| compound | space group | functional | result | expt. |
|---|---|---|---|---|
| Mg8V5O16 | P-1 | r2SCAN+U | G 97 GPa; Young modulus 238 GPa | - |
| CuZn₂(PO₄)₂ | P-1, #2 | r²SCAN | G 45.7 GPa; Young modulus 119 GPa; Poisson's ratio ν 0.30; crystal density 4.44 g/cm³; K 92.0 GPa; universal anisotropic index 0.86 | - |
| Hg₃Zn₂Be₅Te₁₀ | I-4, #82 | r²SCAN | G 28 GPa; Young modulus 70 GPa | - |
| molybdenum(IV) telluride | P-6m2, #187 | r2SCAN+rVV10 | G 21.2 GPa; Young modulus 53.5 GPa; Poisson's ratio ν 0.26; crystal density 7.46 g/cm³; K 29.9 GPa; universal anisotropic index 4.7 | MoTe2 (P63/mmc): bulk modulus = 39.41 GPa (powder, synchrotron X-ray diffraction in a diamond anvil cell); MoTe2 (hexagonal, P63/mmc): density = 7.78 g/cm³ (powder, theoretical density from lattice constants) |